DFT results

Within HISS+SOC, Rh$_2$Mo (Cmcm) is found to have an atomic volume of 13.8 Å^3/atom.
K2CdFeCl6 (P-1) was studied in r2SCAN+U+rVV10, where its atomic volume equals 24.8 Å^3/atom.
ZnNiNb$_2$ (P4/mmm) was studied in r2SCAN, where its atomic volume equals 14.9 Å^3/atom.
Rh$_2$FeGe (I4/mmm) was studied in PBEsol, where its atomic volume equals 13.2 Å^3/atom.
Mn$_4$NiN$_5$ (I4/m) was studied in r2SCAN, where its atomic volume equals 9.0 Å^3/atom.
PtPdGe (P4/nmm) was studied in PBEsol, where its atomic volume equals 15.6 Å^3/atom.
PtCoB$_2$ (Amm2) was studied in r2SCAN, where its atomic volume equals 9.2 Å^3/atom.
Hg3Te2I2 (I213) was studied in r2SCAN, where its atomic volume equals 37.2 Å^3/atom. In the lab, Hg3Te2I2 (C2/c) shows a volume of 34.77 Å³/atom (diffraction).
Within PET-OMAD-S (machine-learned potential), GeSiC$_2$ (R3m) is found to have an atomic volume of 11.5 Å^3/atom.
Within r2SCAN, Al$_2$AgFe (P4/mmm) is found to have an atomic volume of 14.0 Å^3/atom.
Within PBEsol, GaAl5SbAs5 (P3m1) is found to have an atomic volume of 23.8 Å^3/atom.
SnLiCsBr$_4$Cl$_2$ (C2) was studied in PBEsol, where its atomic volume equals 34.8 Å^3/atom.